Formula; Space group; System; Method; Result; observed
C₁₆H₁₂Mn₃N₂O₁₆; P1̄; -; r²SCAN+rVV10; "single-crystal elastic constant C11 60.0 GPa; single-crystal elastic constant C12 11.6 GPa; single-crystal elastic constant C13 13.5 GPa; single-crystal elastic constant C22 68.4 GPa; single-crystal elastic constant C23 39.5 GPa; single-crystal elastic constant C33 107 GPa"; -
BaAg₂SiSe₄; I222; free holes; HSE06+SOC; "thermopower S with 1e+18 carriers/cm³ at 300 K 362 uV/K; thermopower S with 1e+19 carriers/cm³ at 300 K 176 uV/K; thermopower S with 1e+20 carriers/cm³ at 300 K 51 uV/K"; -
Sr2Ag(BO3)2; C2/m; -; HSE06; maximum absolute local magnetic moment on Ag (atomic-sphere integration) 0.45 μ_B; -
zirconium(III) bromide; P6₃/mcm; -; r²SCAN+rVV10; volumetric elastic modulus 14 GPa; -
silicon dioxide; Fdd2; -; HSE06; calculated minimum direct band gap 7.62 eV; SiO2 (P42/mnm): optical gap = 8.75 eV (single crystal, 290 K, optical absorption threshold)
NbMnAs; Pnma; -; r2SCAN; "single-crystal elastic constant C11 261 GPa; single-crystal elastic constant C12 141 GPa; single-crystal elastic constant C13 90.1 GPa; single-crystal elastic constant C22 248 GPa; single-crystal elastic constant C23 114 GPa; single-crystal elastic constant C33 221 GPa"; -
lutetium carbodiimide; P6₃22; -; r2SCAN; "shear modulus G 27 GPa; Young's modulus E 73 GPa"; -
Mg₃MoPt₁₂; P4/mmm; -; r2SCAN; N(E_F) with SOC 0.80 per eV per atom; -
LiSrAs; Pnma; (010) surface, 9.0 Å film; HSE06; calculated bandgap 1.54 eV; -
TaNb₂O₆; P4₂/mnm; -; r2SCAN; electronic DOS in a window of about ±0.4 eV centered on the Fermi energy 0.285 states/eV per atom; -
Ba₂CaIrO₆; Fm3̄m; (111) surface, terminated by a half-occupied layer of Ca over Ba, from the bulk band edges; r2SCAN; surface electron affinity χ 2.19 eV; -
Ba₂OPo; P4/nmm; -; LDA; "single-crystal elastic constant C13 17.50 GPa; single-crystal elastic constant C33 87.90 GPa; single-crystal elastic constant C44 9.81 GPa; Poisson's ratio (Voigt–Reuss–Hill average) 0.324; polycrystalline longitudinal sound velocity 3.221 km s⁻¹; v_t (polycrystal) 1.642 km s⁻¹"; -